Volume: theory against experiment

PrOs2 (Fd-3m): calculated: PBE 19.27 Å³/atom; PBEsol 18.61 Å³/atom; r²SCAN 18.98 Å³/atom | measured: 18.75 Å³/atom (diffraction)
C8H9NO (P-1): calculated: r2SCAN+D3(BJ) 8.826 Å³/atom; HSE06+D3 9.073 Å³/atom; rVV10 8.87 Å³/atom | measured: 9.31 Å³/atom (153 K, diffraction)
NaCdAs (Pnma): calculated: PBEsol 22.29 Å³/atom; PBE 23.43 Å³/atom; r²SCAN 22.65 Å³/atom | measured: 22.71 Å³/atom (diffraction)
Na2C2 (Immm): calculated: PBE 18.08 Å³/atom; r²SCAN 17.59 Å³/atom; LDA 16.43 Å³/atom | measured: 18.05 Å³/atom (diffraction)
C8H8ClNO2 (P21): calculated: r2SCAN+rVV10 9.75 Å³/atom | measured: 10.68 Å³/atom (293 K, diffraction)
NaCl-type LuS: calculated: LDA 18.19 Å³/atom; PBEsol 18.69 Å³/atom; HSE06 19.43 Å³/atom | measured: 18.82 Å³/atom (diffraction); 19.12 Å³/atom (diffraction); 18.85 Å³/atom (diffraction)
delafossite CuFeO2: calculated: HSE06 11.44 Å³/atom; PBE 11.6 Å³/atom; revPBE+D3 11.36 Å³/atom | measured: 11.41 Å³/atom (diffraction)
KAuGeS3 (P21/c): calculated: r2SCAN+rVV10 24.79 Å³/atom | measured: 25.17 Å³/atom (diffraction)
B1 BaS: calculated: LDA 31.04 Å³/atom; PBE0 32.89 Å³/atom; r²SCAN 33.16 Å³/atom | measured: 32.58 Å³/atom (diffraction)
CsInI4 (P21/c): calculated: HSEsol 46.65 Å³/atom; r2SCAN+rVV10 45.83 Å³/atom | measured: 47.41 Å³/atom (diffraction)
C (Fmmm): calculated: LDA 8.625 Å³/atom; rev-vdW-DF2 8.785 Å³/atom; GFN1-xTB (tight binding) 8.548 Å³/atom | measured: 8.74 Å³/atom (diffraction)
BaSc2O4 (C2/c): calculated: r²SCAN 13.98 Å³/atom | measured: 14.01 Å³/atom (diffraction); 14.05 Å³/atom (diffraction)